{"formula": "MgIn2Se4", "sg": "No. 82", "xc": "DD-RSH-CAM with spin-orbit coupling", "computed energy gap [eV]": 2.66}
{"formula": "antiperovskite Sc3InB", "sg": "Pm-3m", "xc": "LDA", "E_f [eV/atom]": -0.42}
{"formula": "Li8Pt4GaSb3", "sg": "No. 215", "xc": "r2SCAN", "net magnetic moment μ [μ_B/atom]": 0.00}
{"formula": "CrRh", "sg": "No. 51", "xc": "r2SCAN", "net magnetic moment μ [μ_B/atom]": 0.00}
{"formula": "Zn2SiO4", "sg": "No. 227", "xc": "LDA+U", "computed energy gap [eV]": 3.10, "measured": "Zn2SiO4 (willemite, R-3): band gap = 5.4 eV"}
{"formula": "GaTaO4", "sg": "No. 4", "xc": "HSEsol", "computed energy gap [eV]": 4.67, "measured": "GaTaO4 (P2/c): band gap = 4.61 eV (powder, diffuse reflectance)"}
{"formula": "ordered W0.5Mo0.5Si2", "case": "slab cut parallel to the (010) plane, t_film ≈ 8 Å, surface ∥ parent {001}_tet, As replacing the outermost Si", "xc": "PBEsol", "remark": "doubtful", "near-Fermi-level density of states (DOS, window half-width ≈ 0.2 eV) [states/eV per atom]": 0.778}
{"formula": "B4AsP3", "sg": "No. 156", "xc": "r2SCAN", "volume per atom [Å^3/atom]": 12.2}